| Compound | Symmetry | System | measured | Method | Remark | Volume per atom [Å³/atom] |
|---|---|---|---|---|---|---|
| Mg6STe5 | P3m1 | - | - | PET-MAD-S 1.6 (machine-learned potential) | - | 32 |
| AlN | Fm-3m | -3% uniaxial strain along [110] | unstrained AlN (P63mc): volume 10.43 Å³/atom (diffraction) | SCAN+rVV10 | - | 8 |
| Ca2PbPtO6 | P21/c | - | - | r²SCAN | - | 13 |
| GaAl(PO4)2 | C2 | - | - | r²SCAN | - | 14 |
| andalusite-type Al2GeO5 | - | - | - | HSE06 | - | 11 |
| InAl3N2As2 | P3m1 | at 10 GPa | - | r²SCAN | - | 16 |
| Li2Cu2ZrS4 | C2/m | - | - | r²SCAN | - | 17 |
| RbGeCl3 | Amm2 | - | RbGeCl3 (P21/m): volume 30.86 Å³/atom (diffraction) | PBEsol | - | 28 |
| NaHgBiF6 | P3 | - | - | SevenNet-l3i5 (machine-learned potential) | - | 14 |
| IrCo3 | C2/m | - | - | SevenNet-0 (machine-learned potential) | - | 12 |
| AlSCl | P-1 | - | - | rVV10 | - | 24 |
| YPa2O6 | Immm | - | - | r²SCAN | - | 13 |
| CdZn3STe3 | R3m | - | - | Stillinger-Weber (force field) | - | 27 |
| RbFeO6Cl | P312 | - | - | r²SCAN | - | 14 |
| Ge2AsTe4 | C2/m | - | - | r2SCAN+rVV10 | - | 28 |
| Sr3S2Cl2 | C2/m | - | - | r2SCAN+rVV10 | - | 31 |
| K4MgO3 | Cc | - | - | r2SCAN+rVV10 | - | 21 |
| Sn3Te4 | C2/m | - | - | MACE-MPA-0 (machine-learned potential) | doubtful | 33 |
| Gd2Si2O7 | C2/m | at 5 GPa | Gd2Si2O7 (P-1) at ambient pressure: volume 12.29 Å³/atom (diffraction) | HSE06 | - | 13 |
| Ni0.938Cu0.062O | Fm-3m | random-alloy phase | - | r2SCAN+U | - | 9 |
| Be2CdZnO4 | P3m1 | - | - | PBEsol | - | 10 |
| MgZnAl2As2Te2 | Pmc21 | - | - | r²SCAN | - | 27 |
| LaY7O12 | C2/c | - | - | HSE06 | - | 15 |
| Li2SrGeO4 | P3121 | - | - | r²SCAN | - | 12 |